First-principles data

HSE06@PBE predicts that orthorhombic silicon disulfide (+2.4% biaxial strain in the (100) plane, other dimensions held) has a calculated smallest valence-to-conduction band gap at the same k-point of 4.234 eV.

r²SCAN+U gives monoclinic Ca2 Fe1 O4 (P21/c) a density of 3.93 g/cm3 and a ΔE vs. competing phases of 15 meV per atom.

RPBE predicts that NaCl-type yttrium antimonide (on the lattice of LaSb) has an electronic DOS in a window of about ±0.2 eV centered on the Fermi energy of 0.122 states/eV per atom.

HSE06 hybrid DFT predicts that Cs2TeSe3 (Cm) has a calculated band gap E_g of 1.98 eV.

PET-OMat-S+D3(BJ) (machine-learned potential) predicts that trigonal C4 Pb1 Si3 (P3m1) has a lowest Γ-point phonon frequency excluding acoustic modes (imaginary reported as negative) of 80.56 cm⁻¹.

DFT (PBEsol) predicts that tetragonal N2 Rb1 (I4/mmm) has a lowest Γ-point phonon frequency excluding acoustic modes (imaginary reported as negative) of 165.1 cm⁻¹.

r2SCAN meta-GGA gives tetragonal Ba1 Cu2 Sb2 (I4/mmm) a formation enthalpy of -0.51 eV per atom.

r²SCANh gives rhombohedral Ba2 Cl1 Cu1 O2 (R-3m) a formation enthalpy of -2.38 eV per atom.

DFT (PBEsol) gives the (010) surface of Hg2ZnTe3 (Imm2) (6.9 Å film) a surface ionization potential (IP) of 5.10 eV.

r²SCAN+rVV10 predicts that cubic Rb1 Sn1 Te4 Tl3 (P-43n) has a mean atomic volume of 39.4 Å³/atom.

Experimentally, unstrained ZnS (P63mc) has a volume of 19.81 Å³/atom (diffraction). DFT (PBEsol) gives wurtzite ZnS (P63mc) (+1% biaxial strain in the (0001) plane) a mean atomic volume of 19.4 Å³/atom.

Experiment gives unstrained SrS (NaCl type, Fm-3m) a smallest direct gap of 4.83 eV (single crystal, 2 K, direct gap at X point). GW (G₀W₀@LDA) gives NaCl-type strontium sulfide (+3.6% biaxial strain in the (001) plane) a calculated smallest valence-to-conduction band gap at the same k-point of 4.652 eV.

r²SCAN+rVV10 gives monoclinic F2 P2 Zn3 (P2) a dn_avg/dP of 18.64 10⁻³ per GPa, a max. stress optical coefficient (SOC) of 45.3 per TPa, a highest AO figure of merit for longitudinal acoustic waves of 165.97 10⁻¹⁵ s³/kg and a largest Brillouin scattering figure of merit n⁷p²/ρv of 848.7 10⁻⁹ m² s/kg.

In the lab, LiCl(H2O) (tetragonal) shows a density of 1.78 g/cm³. r²SCAN+D3 gives LiCl·H2O (Cmcm) a density of 1.86 g/cm3 and a ΔE vs. competing phases of -22 meV per atom.

In the lab, Fe4 O11 Sr4 (Cmmm) shows a volume of 12.17 Å³/atom (diffraction). r2SCAN meta-GGA gives orthorhombic Fe4 O11 Sr4 (Cmmm) a mean atomic volume of 11.9 Å³/atom.

DFT (PBE) predicts that tetragonal Eu2 Nb5 O9 (P4/mmm) has a largest atomic magnetic moment of 6.76 Bohr magnetons, a magnetization of 0.77 T, an absolute value of the spin polarization at E_F of 13 % and an energy of the lowest non-ferromagnetic order relative to the ferromagnetic state of 0.0 meV per magnetic atom.